First-principles data

With r²SCAN, we obtain for the lithium lanthanum neptunium oxide Li₂LaNpO₆ (space group R-3) a volume of 13.5 Å³/atom.

With r²SCAN, we obtain for the silver niobium oxide AgNb₂O₆ (space group P2₁/c) a volume of 12.4 Å³/atom.

Calculations on C₆H₆N₂OS₂ (space group P2₁) with HSE06+D3(BJ) yield a volume of 11.3 Å³/atom. Experimentally, it has a volume of 11.79 Å³/atom (203 K, diffraction).

With r²SCAN, we obtain for La₂B₂C₃ (space group C2/m) (spin-paired calculation) a volume of 16.3 Å³/atom.

With r²SCAN, we obtain for MgCu4Sn-type Ni₄MgLa a volume of 14.8 Å³/atom.

Calculations on the Fe-Cu-Pt-Pd compound FeCuPt₃Pd₄ (space group Fmm2) with EAM (force field) yield a volume of 13.9 Å³/atom.

With r²SCAN, we obtain for the manganese iron silicide MnFe₃Si₄ (space group R3) a volume of 11.1 Å³/atom.

Calculations on HfSn2S6 (space group C2/m) with rev-vdW-DF2 yield a volume of 22.9 Å³/atom.

With HSE, we obtain for Fe₂YLaCSi₂ (space group Cm) a volume of 16.2 Å³/atom.

Calculations on Ti4SnC2P (space group P-6m2) with r²SCAN yield a volume of 13.8 Å³/atom.

With rev-vdW-DF2, we obtain for CdSbI (space group Cmcm) a volume of 38.9 Å³/atom.

Calculations on the lanthanum iridium oxide La₆IrO₁₂ (space group R-3) (uniaxial [0001] strain of +1.6%) with r²SCAN yield a volume of 16.1 Å³/atom.

Calculations on BaPdCl6 (space group C2/c) with r2SCAN+rVV10 yield a volume of 26.6 Å³/atom.

Calculations on the zinc tin bismuth arsenide Zn₂Sn₂Bi₃As (space group C2) with PET-OMAD-S (machine-learned potential) yield a volume of 31.4 Å³/atom.

With r²SCAN, we obtain for the Ag-Ga compound Ag₁₃Ga₅ (space group Pm) a volume of 16.8 Å³/atom.

Calculations on the hafnium chromium nitride HfCrN (space group P4/nmm) with SevenNet-0 (machine-learned potential) yield a volume of 11.8 Å³/atom.